Crystal	Space group	Case	Functional	Remark	Cell volume per atom [Å³/atom]	experiment
palladium aluminum chloride PdAl2Cl8	P2_1/c, No. 14	-	r2SCAN+rVV10	-	27	volume = 28.45 Å³/atom (diffraction)
Zr5AsP3	Cm, No. 8	-	r2SCAN	-	20	-
uranium cobalt silicide U2Co3Si	P6_3/mmc, No. 194	-	r2SCAN	doubtful	14	-
VGeSi	I4mm, No. 107	-	LDA	-	13	-
titanium molybdenum silicide TiMoSi2	Pmn2_1, No. 31	-	TM	-	14	-
lutetium copper oxide Lu2Cu2O5	Pna2_1, No. 33	-	r2SCAN	-	12	volume = 12.50 Å³/atom (diffraction)
barium tungsten sulfide BaWS4	P2_1/c, No. 14	-	r2SCAN+rVV10	-	28	-
L12 CrPt3	Pm-3m	-	r2SCAN	-	15	volume = 14.52 Å³/atom (diffraction)
Sc3Mn2PdGe3	Amm2	-	r2SCAN	-	17	-
silver erbium sulfide AgErS2	R-3m, No. 166	-	HSEsol	-	20	-
Pt-Sn compound Pt5Sn2	P4/mmm, No. 123	ε_[110] = +2%, uniaxial	PBEsol	-	17	-
barium nickel oxide BaNiO2	Cmcm, No. 63	-	r2SCAN+U	-	16	volume = 15.58 Å³/atom (diffraction)
Sr-Pd-Ga compound Sr3PdGa3	C2/m, No. 12	-	r2SCAN	-	28	-
C17Fe5PtO16	P-1, No. 2	-	r2SCAN+D3(BJ)	-	14	-
Fe-Co-In compound FeCo2In	P4/mmm, No. 123	-	PBEsol	-	13	FeCo2In (Fm-3m): volume = 11.67 Å³/atom (diffraction)
Sc-Cu-Cd compound ScCu4Cd	F-43m, No. 216	-1.2% biaxial strain parallel to (110)	HSE06	-	15	-
InAlTe2	R-3m	-	LDA	-	27	-
calcium scandium telluride CaSc2Te4	C2/m, No. 12	-	r2SCAN+rVV10	-	31	-
CsLiCdO2	C2/m	-	r2SCAN	-	17	-
SrCoO2F	P21/m	-	HSE06	-	15	-
WSbO4	Pnc2	-	PET-OMAD-S (machine-learned potential)	doubtful: it relaxed to a cell whose proportions differ from the given one's by over 8%	13	-
In3Al2N2As3	R3m, No. 160	+1.2% biaxial strain parallel to (0001)	SevenNet-0 (machine-learned potential)	-	22	-
manganese iridium oxide MnIrO4	Pnc2, No. 30	-	r2SCAN+U	-	10	-
cesium telluride Cs2Te2	Pbam, No. 55	-	r2SCAN+rVV10	-	44	-
Pb2ReF8	P-1	-	r2SCAN+rVV10	-	14	-
hafnium aluminum carbide Hf5Al2C3	R-3m, No. 166	-	r2SCAN	-	16	-
barium magnesium oxide BaMgO2	P3_121, No. 152	-	PBEsol+D3	-	17	-
niobium vanadium boride NbVB8	C2/m, No. 12	-	PET-MAD-S 1.6 (machine-learned potential)	-	8	-
CaEu(OH)2Br2	P3m1, No. 156	-	r2SCAN	-	18	-
NbMo3	Immm	-	PBEsol	-	16	-
InAl4PAs4	R3m, No. 160	+2% biaxial strain parallel to (0001)	PET-OMat-S+D3(BJ) (machine-learned potential)	-	24	-
Al-Mo compound AlMo8	I4/mmm, No. 139	-	SG4	-	15	-